First-principles data

YMg3Cu8 (#160) | r2SCAN | yttrium 4d occupation number per atom: 2.7 | centroid of the occupied Y 4d PDOS (EF = 0): -2.54 eV | copper 3d occupation number per atom: 9.8 | centroid of the occupied Cu 3d PDOS (EF = 0): -3.19 eV
CsCl-type PdIn | r2SCAN | L*: 71 | a*: 1 | CIE b*: 0.00 | CIELAB chroma C*: 1
YZn3 (#221) | TM | volume: 19 Å3/atom; vs experiment: YZn3 (Pnma): volume = 18.62 Å³/atom (diffraction)
ordered Mg0.75Zn0.25O (#187), (0001) in-plane biaxial strain of +0.75% | DSH | theoretical bandgap energy: 5.7 eV
Ca2Ir2Ga3 (#12) | r2SCAN | iridium 5d occupation number per atom: 8.3 | centroid of the occupied Ir 5d PDOS (EF = 0): -2.57 eV | gallium 4s occupation number per atom: 1.3 | centroid of the occupied Ga 4s PDOS (EF = 0): -6.68 eV | gallium 4p occupation number per atom: 2.4 | centroid of the occupied Ga 4p PDOS (EF = 0): -3.23 eV
Mn3VTe8 (#166) | r2SCAN+rVV10 | enthalpy of formation: -0.4 eV per atom
La4SiBiTe2 (#10) | r2SCAN+rVV10 | average volume of lanthanum atoms by Bader partitioning: 24.6 Å3 | average volume of silicon atoms by Bader partitioning: 38.9 Å3 | average volume of bismuth atoms by Bader partitioning: 44.5 Å3 | average volume of tellurium atoms by Bader partitioning: 44.0 Å3
MgZn2SeTe2 (#156) | PBEsol | C13: 30.52 GPa | C33: 90.98 GPa | C44: 15.74 GPa | Poisson's ratio (Hill): 0.323 | longitudinal wave velocity of the polycrystalline aggregate: 3.874 km/s | aggregate shear-wave velocity VS: 1.980 km/s
NaGdGeO4 (Pnma), at 600 K | r2SCAN | phonon frequency below which 50% of the heat is carried: 51 cm-1 | phonon frequency below which 90% of the heat is carried: 153 cm-1
GdSb2 (#64) | r2SCAN+rVV10 | volume: 28 Å3/atom
Ba4TeSeI2 (#10) | r2SCAN+rVV10 | Re εr at 633 nm wavelength: 0.90 | imaginary dielectric function ε2(633 nm): 0.67
Mo4Co3 (#191) | r2SCAN | bulk elastic modulus: 249 GPa